First-principles data

[PBEsol] MoRh6Si [P4/mmm, no. 123]: ΔE_f = -0.36 eV/atom
[optB88-vdW] CdHgZn5S7 [R3m, no. 160] (remark: doubtful: it includes the strain energy of another functional's geometry): ΔE_f = -0.81 eV/atom
[HSE06] ScInO3 [R-3, no. 148]: ΔE_f = -2.65 eV/atom
[r²SCAN] L12 TaRh3: ΔE_f = -0.65 eV/atom
[r²SCAN] Re9C2N [P-62m, no. 189]: ΔE_f = -0.10 eV/atom
[r²SCAN] AlZr4N3 [P63/mmc]: ΔE_f = -1.58 eV/atom
[r²SCAN] RhPdAl2 [P4/mmm]: ΔE_f = -1.01 eV/atom
[r2SCAN+rVV10] Fe2AlSb [P-3m1]: ΔE_f = -0.14 eV/atom
[SevenNet-0 (machine-learned potential)] LaGa2Si2 [P-3m1]: ΔE_f = -0.47 eV/atom
[r2SCAN+rVV10] lithium permanganate [P2_1/c, no. 14]: ΔE_f = -1.52 eV/atom
[HSE06] Y2LaNi [P4mm, no. 99] (remark: doubtful: it includes the strain energy of another functional's geometry): ΔE_f = -0.09 eV/atom
[r2SCAN+rVV10] KNaAuBi [P2_1/m, no. 11]: ΔE_f = -0.45 eV/atom
[PBEsol] La2FeNiO6 [R-3, no. 148] (remark: doubtful: the cells may be in different spin or electronic states, so their differences needn't come from the stated change): ΔE_f = -2.42 eV/atom
[PET-OMAD-S (machine-learned potential)] WCu5 [P-62m, no. 189]: ΔE_f = 0.26 eV/atom
[r²SCAN] Sr24CrHf3O32 [P4/mmm, no. 123]: ΔE_f = -3.08 eV/atom
[BLYP] nickel orthotellurate [R3, no. 146]: ΔE_f = -0.82 eV/atom [measured: formation enthalpy -1265 kJ/mol (powder, 298 K, transpiration vapour pressure)]
[r²SCAN] Ce4ON3 [Cmmm, no. 65]: ΔE_f = -2.08 eV/atom
[HSE06] Cu2In2SeS3 [C2]: ΔE_f = -0.62 eV/atom
[BEEF-vdW] Hf2GaP [Cmcm]: ΔE_f = -0.85 eV/atom
[r²SCAN] PtCuAl [Fdd2, no. 43]: ΔE_f = -0.67 eV/atom
[r²SCAN] Sr2RhZrO6 [Fm-3m, no. 225]: ΔE_f = -2.72 eV/atom
[LDA] LaPdAl4Ge2 [R-3m, no. 166] (remark: doubtful: it includes the strain energy of another functional's geometry): ΔE_f = -0.60 eV/atom
[r2SCAN+rVV10] Sr2CaGaO [P4/mmm, no. 123]: ΔE_f = -1.45 eV/atom
[r2SCAN+rVV10] Ba6Sb2AsI3 [C2/m, no. 12]: ΔE_f = -1.70 eV/atom
[PBEsol] Zr4RuAlC2 [P-6m2, no. 187]: ΔE_f = -0.60 eV/atom
[r²SCAN] GdPaRu2 [P4/mmm]: ΔE_f = -0.44 eV/atom
[PBE0] hexagonal yttrium manganite [P6_3cm, no. 185]: ΔE_f = -2.89 eV/atom
[r²SCAN] Sc4CoAu2Ga [R-3m, no. 166]: ΔE_f = -0.63 eV/atom
[r²SCAN] Cu3Te2S [Cmcm, no. 63]: ΔE_f = -0.14 eV/atom
[N12] keatite (silica): ΔE_f = -2.93 eV/atom [measured: SiO2 (α-quartz, P3121): formation enthalpy -217.75 kcal/mol (298 K, fluorine bomb calorimetry)]
[r2SCAN+rVV10] C7H7ClN4 [P21/c]: ΔE_f = 0.01 eV/atom
[r²SCAN] Sc2Cr3Ge4 [P2_1/c, no. 14]: ΔE_f = -0.46 eV/atom